First-principles data

Within PBEsol, Ta2BC (space group Cmcm) is found to have a shear modulus of 183 GPa and a Young's modulus of 457 GPa.
Within r²SCAN, monoclinic Sc4Sb2AsTe (space group No. 10) is found to have a shear modulus of 46.9 GPa, a Young's modulus of 116 GPa, a Poisson ratio of 0.24, a density of 5.38 g/cm³, a hydrostatic bulk modulus of 74.6 GPa and a universal anisotropy index of 0.65.
hexagonal TlMo3Te3 (space group No. 176) was studied in r2SCAN+rVV10, where its shear modulus equals 25 GPa and its Young's modulus equals 63 GPa.
orthorhombic VPdAu (space group No. 59) was studied in r²SCAN, where its shear modulus equals 59 GPa and its Young's modulus equals 158 GPa.
monoclinic Li2SnO3 (space group No. 15) was studied in r²SCAN, where its shear modulus equals 58 GPa and its Young's modulus equals 146 GPa.
Within r2SCAN+rVV10, CdSiSb2 (space group I-42d) is found to have a shear modulus of 26 GPa and a Young's modulus of 67 GPa.
orthorhombic BaFe2Se3 (space group No. 26) was studied in r2SCAN+rVV10, where its shear modulus equals 20.1 GPa, its Young's modulus equals 51.8 GPa, its Poisson ratio equals 0.29, its density equals 5.44 g/cm³, its hydrostatic bulk modulus equals 38.9 GPa and its universal anisotropy index equals 0.31. When BaFe2Se3 (Pnma) is measured, the bulk modulus is 33 GPa (powder, synchrotron X-ray diffraction in a diamond anvil cell with helium).
tetragonal NiAl5Si2P8 (space group No. 119) was studied in PBEsol, where its shear modulus equals 37 GPa and its Young's modulus equals 99 GPa.
Within r²SCAN, triclinic GdHf7O15F (space group No. 1) is found to have a shear modulus of 87 GPa and a Young's modulus of 227 GPa.
hexagonal HoCo4Ni (space group No. 187) was studied in r²SCAN, where its shear modulus equals 49 GPa and its Young's modulus equals 133 GPa.
tetragonal Y3InO (space group No. 139) was studied in r²SCAN, where its shear modulus equals 32.5 GPa, its Young's modulus equals 84.8 GPa, its Poisson ratio equals 0.31, its density equals 5.65 g/cm³, its hydrostatic bulk modulus equals 72.5 GPa and its universal anisotropy index equals 2.6.
Within r²SCAN, trigonal MgNb3Co8 (space group No. 156) is found to have a shear modulus of 41.9 GPa, a Young's modulus of 117 GPa, a Poisson ratio of 0.39, a density of 8.24 g/cm³, a hydrostatic bulk modulus of 183 GPa and a universal anisotropy index of 0.25.